Simulation summary

SrCa7Mn5Ti3O22 (#1)
functional: HSE
size of the largest magnetic moment inside any manganese atomic sphere: 3.30 μ_B

ruthenium disulfide (RuS2) (#58)
functional: r²SCAN
single-crystal elastic constant C11: 285 GPa
single-crystal elastic constant C12: 60.9 GPa
single-crystal elastic constant C13: 140 GPa
single-crystal elastic constant C22: 423 GPa
single-crystal elastic constant C23: 65.6 GPa
single-crystal elastic constant C33: 314 GPa

Y5Co4Ga3 (#6)
functional: r²SCAN
E_form: -0.28 eV per atom

K3TlF4 (#38)
functional: r²SCAN
convex hull distance ΔE_hull: 17 meV/atom
atomisation energy per atom: 3.67 eV per atom
theoretical density: 4.21 g/cc
formation energy per atom including spin-orbit coupling: -2.629 eV per atom

La3CuAu3 (Imm2)
functional: r²SCAN
R(450 nm): 43 %
R(550 nm): 54 %
R(633 nm): 63 %
R(650 nm): 64 %

CdZnSe2 (#115), nitrogen replacing selenium, at the defect's most favorable μ limit
functional: r2SCAN+rVV10 with HSE06 band edges
remark: further charges may be stable
E_form at the VBM (q = +1): 3.78 eV
E_form at the VBM (q = 0): 3.06 eV
E_form at the VBM (q = -1): 3.29 eV

Ca3MgAu2 (Immm)
functional: r²SCAN
occupation n_5d per Au atom: 9.9
centroid of the occupied Au 5d PDOS (E_F = 0): -4.74 eV

Zn2GeSiN4 (#82)
functional: r²SCAN
E_form: -0.64 eV per atom

tantala (Ta2O5) (#51), (102) surface, terminated by a half layer of TaO, with O beneath
functional: r²SCAN
theoretical surface gap: 0.99 eV

MgSn3 (#139)
functional: r²SCAN
mean Bader charge on magnesium atoms: 1.45 e
mean Bader charge on tin atoms: -0.48 e

Ba2LaTaO6 (R-3)
functional: r²SCAN
electronic contribution to the dielectric constant: 4.31
ionic dielectric constant: 40.6
refractive index: 2.08
optical anisotropy Δn: 0.025
electronic zero-frequency reflectivity R(0): 0.122
electronic contribution to the polarizability: 20.3 Å³ per formula unit

LiLa2Ir4Ge3 (#115)
functional: r²SCAN
principal EFG component V_zz at the Li site: 0.05 ×10²¹ V/m²
η_Q(Li): 0.00
magnitude of the Li quadrupole coupling constant: 0.046 MHz
highest-frequency Li NQR line: 0.023 MHz
principal EFG component V_zz at the La site: -7.14 ×10²¹ V/m²

LaIr2In7 (#139)
functional: r²SCAN
E_form: -0.43 eV per atom

hafnium silicate (HfSiO4) (#141), +2% (001) biaxial strain
functional: HSE06+BSE
binding energy of the first direct exciton: 1.066 eV
lowest bright exciton energy: 6.273 eV
n_BSE(589 nm): 1.983

scandia (Sc2O3) (#33)
functional: r²SCAN
convex hull distance ΔE_hull: 95 meV/atom
atomisation energy per atom: 7.08 eV per atom
theoretical density: 3.72 g/cc
experiment: Sc2O3 (Ia-3): cohesive energy = 7.03 eV per atom (with the zero-point motion left in, extrapolated to 0 K, from enthalpies of formation and atomisation), density = 3.864 g/cm³ (powder, given as specific gravity)

Ag3SiCl2F6 (C2/m)
functional: r²SCAN
magnetization: 0.059 T
spin polarization at the Fermi level: -57 %

SnGeSe4 (#15), 2D slab, 2 monolayers
functional: rVV10
cleavage energy E_cl: 0.43 J/m^2

Rb2Cu2CrTe4 (#12)
functional: r2SCAN+rVV10
orbital-resolved DOS at E_F for Cu 3d (eV⁻¹ per Cu atom): 0.26
orbital-resolved DOS at E_F for Cr 3d (eV⁻¹ per Cr atom): 0.073
orbital-resolved DOS at E_F for Te 5s (eV⁻¹ per Te atom): 0.004
orbital-resolved DOS at E_F for Te 5p (eV⁻¹ per Te atom): 0.44

Sr5Mn5O13 (#83), temp. 300 K
functional: r2SCAN+U
ω at 50% κ_ph accumulation (100 nm grains): 75 cm-1
ω at 90% κ_ph accumulation (100 nm grains): 303 cm-1

TiTaO4 (P21/c)
functional: r2SCAN+U shifted to the HSE06 gap
refractive index n along [010] at λ = 589 nm: 2.33
real part of the refractive index at 589 nm with the electric field 29° off the a axis: 2.33
refractive index n for 589 nm light polarised at 52° to the c axis: 2.55

chromium trioxide (CrO3) (#40)
functional: r2SCAN+rVV10
nearest-neighbour bond length d(Cr–O): 1.56 Å

B2 PdCu
functional: r²SCAN
R(450 nm): 57 %
R(550 nm): 60 %
R(633 nm): 62 %
R(650 nm): 63 %

La6FeTl2 (#12)
functional: r2SCAN+rVV10
theoretical E_gap: 0.00 eV

NiSbF5 (P-1)
functional: r2SCAN+U
mean Bader charge on nickel atoms: 1.51 e
mean Bader charge on antimony atoms: 2.24 e
mean Bader charge on fluorine atoms: -0.75 e

ZrFeNiSi2 (#119)
functional: r²SCAN
average spin moment m_s per Fe site including the moments it induces: 1.2 μ_B

Pt2Au2Zn3 (#12)
functional: r²SCAN
orbital-resolved DOS at E_F for Pt 5d (eV⁻¹ per Pt atom): 0.20
orbital-resolved DOS at E_F for Au 5d (eV⁻¹ per Au atom): 0.051
orbital-resolved DOS at E_F for Zn 3d (eV⁻¹ per Zn atom): 0.007

HgBePO4 (Pna21)
functional: r²SCAN
cell volume per atom: 12.2 Å3/atom

Ca4CrTiV2O12 (#2)
functional: r2SCAN+U, with HSE06's ε∞
highest phonon frequency at Γ with the non-analytical term correction: 816 cm-1
highest principal index of refraction: 2.40

δ-germanium disulfide (#142), fluorine replacing sulfur, Wyckoff position 16d at (0, 0.25, 0.01)
functional: DD-RSH-CAM
(+/0) level relative to the valence band maximum: 2.24 eV
(+/0) level's depth below the conduction band minimum: 1.88 eV
(0/−) level relative to the valence band maximum: 2.41 eV
(0/−) level's depth below the conduction band minimum: 1.70 eV

Ba3Ag3In8 (#12)
functional: r²SCAN
cell volume per atom: 27.8 Å3/atom

B5P2As2Sb (#44)
functional: r²SCAN
lowest optical-branch frequency at the BZ center (negative for an imaginary mode): 137.7 cm-1
orientation-averaged phonon thermal conductivity at room temperature: 141.3 W/mK
average lattice thermal conductivity of the isotopically pure crystal at room temperature: 157.6 W/mK

BaSbO3 (#148)
functional: r2SCAN shifted to the HSE06 gap
refractive index for 589 nm light polarised normal to the c axis: 2.64
refractive index along the c axis at 589 nm: 2.62